{"formula": "Pd₂In₃", "sg": "P3̄m1", "xc": "PET-MAD (a learned potential that was trained on r2SCAN), at its own relaxed structure and not DFT's", "formation energy [eV/atom]": -0.6, "measured": "formation enthalpy -276.1 kJ/mol (powder, 320 K, tin solution calorimetry)"}